FeB-type MnB (Pnma): calculated and measured properties

Band gap. Measurements give 0 eV (a metal, no gap). Calculations give 0.00 eV with PBE, 0.00 eV with r2SCAN, 0.00 eV with LDA (VWN), 0.00 eV with vdW-DF-C09, 0.00 eV with SCAN, 0.00 eV with OFR2, 0.00 eV with rev-vdW-DF2, 0.00 eV with optB88-vdW, 0.00 eV with TM, 0.00 eV with HSE06, 0.00 eV with PBEsol, 0.00 eV with revPBE, 0.00 eV with LDA and 0.00 eV with r²SCAN-L.

Resistivity at 300 K. Experiment gives 57 μΩ cm (293 K). Calculations give 25 μΩ cm with PBEsol and 24.83 μΩ cm with phonons alone in PBEsol, with the spins held in order, at 300 K.

Net moment. Experiment gives 0.96 μB (saturation moment per atom, extrapolated to 0 K) and 0.9153 μB (saturation moment per atom, polycrystal, 96.2% dense, 5 K, SQUID magnetometry). Calculations give 1.561 μB/atom with HSE06, 0.9 μB/atom with revPBE+D3, 1.035 μB/atom with r²SCAN+D3, 1.035 μB/atom with r²SCAN+D4, 0.92 μB/atom with PBE, 0.95 μB/atom with BLYP, 1.03 μB/atom with SCAN, 1.49 μB/atom with HSEsol, 0.847 μB/atom with LDA, 1.53 μB/atom with PBE0, 0.872 μB/atom with PBEsol, 1.185 μB/atom with LAK, 0.87 μB/atom with rVV10 and 1.04 μB/atom with r2SCAN.

Heat capacity at 300 K. Experiment gives 35.8 J/(mol K) (heat capacity, orthorhombic, 298.15 K). Calculations give 35.6 J/(K mol MnB) with r2SCAN and 35.6 J/(K mol MnB) with r²SCAN, quasi-harmonic to first order, at constant pressure, with the electrons' part, if any.

Lattice thermal conductivity at 300 K. Measurements give 7.74 W/(m K) (thermal conductivity) and 7.7 W/(m K) (thermal conductivity). Calculations give 77 W/(m K) with r2SCAN.

Debye temperature. Experiment gives 356 K (calorimetric, low-temperature specific heat). Calculations give 884 K with r2SCAN.

Density. Experiment gives 6.2 g/cm³ (288 K). Calculations give 6.749 g/cm³ with PBEsol, 6.56 g/cm³ with r2SCAN, 6.6 g/cm³ with r²SCAN+rVV10 and 6.549 g/cm³ with PBE.

Formation energy. Measurements give -75.3 kJ/mol, or -0.39 eV/atom (formation enthalpy, 298 K) and -75.31 kJ/mol, or -0.3903 eV/atom (formation enthalpy, 298 K). Calculations give -0.514 eV/atom with r²SCAN+D4, -0.428 eV/atom with SCAN, -0.575 eV/atom with LDA, -0.486 eV/atom with PBE, -0.495 eV/atom with RPBE, -0.3 eV/atom with SevenNet-l3i5 (machine-learned potential), -0.109 eV/atom with PBE0, -0.51 eV/atom with BEEF-vdW, -0.525 eV/atom with PBEsol, -0.494 eV/atom with revPBE, -0.468 eV/atom with r2SCAN, -0.29 eV/atom with LAK, -0.55 eV/atom with MACE-MPA-0 (machine-learned potential) and -0.106 eV/atom with HSE06.

Volume. In the lab it is 8.59 Å³/atom (300 K, diffraction) and 8.58 Å³/atom (diffraction). Calculations give 8.334 Å³/atom with SevenNet-0 (machine-learned potential), 9.2 Å³/atom with PBE0, 9.33 Å³/atom with HSE06, 8.36 Å³/atom with optB88-vdW, 8.546 Å³/atom with SevenNet-l3i5 (machine-learned potential), 8.32 Å³/atom with r2SCAN, 8.38 Å³/atom with PET-OMat (a learned potential that was trained on PBE), at its own relaxed structure and not DFT's, 8.08 Å³/atom with PBEsol, 8.336 Å³/atom with PBE, 7.8 Å³/atom with LDA, 8.65 Å³/atom with BLYP, 8.26 Å³/atom with optB86b-vdW, 8.21 Å³/atom with vdW-DF3-opt2 and 8.52 Å³/atom with RPBE.